We ran r2SCAN on As4 Cu1 Ge2 Si1 in Fmm2 and found that its optical absorption per unit volume of a small spherical particle in water between 400 and 700 nm is 8.9 μm²/μm³ and its optical absorption per unit volume of a small spherical particle in water between 700 and 1350 nm is 5.8 μm²/μm³.

We ran PET-OMat-S (machine-learned potential) on Nb1 Pt3 in I4/mmm and found that its modulus of rigidity (Hill average) is 98.41 GPa, its Hill-averaged Young's modulus is 260.5 GPa, its c11 is 330.3 GPa, its c12 is 201.0 GPa, its c13 is 203.0 GPa and its c33 is 341.0 GPa.

When P63/mmc V2AlC(0001)/P63/mmc MoTe2(0001) is calculated with r2SCAN+rVV10 with HSE06 band edges (remark: this method failed a lab check: a barrier's change between two metals on one substrate), the n-type Schottky barrier height is 0.398 eV and the p-type Schottky barrier height is 0.811 eV.

When the La4 Li1 Ni1 O8(110) surface in Cmmm (terminated by a half-occupied layer of Li over La) is calculated with r2SCAN+U, the outward relaxation of surface Li atoms relative to the slab center is -0.33 Å.

We ran r2SCAN on Bi1 Cl4 Nd3 O4 in Pmm2 and found that its average volume per atom is 19 Å3/atom.

We ran SevenNet-0 (machine-learned potential) on rock salt InP in Fm-3m (remark: without LO-TO splitting) and found that its highest optical phonon frequency at Γ is 98 cm^-1. In experiments on InP (zinc blende, F-43m), the highest zone-centre phonon is 305 cm⁻¹ (single crystal, 300 K, Raman scattering).

We ran PET-OMat-S (machine-learned potential) on C4 Ca3 Co1 in C2/m (remark: doubtful: it relaxed to a cell whose proportions differ from the given one's by over 8%) and found that its lowest zone-center optical phonon frequency (negative if imaginary) is 99.92 cm^-1.

When Al3 Ni1 W2 in R-3m (keeping the Ta2NiAl3 lattice) is calculated with r2SCAN (remark: doubtful), the lowest zone-center optical phonon frequency (negative if imaginary) is 94.00 cm^-1.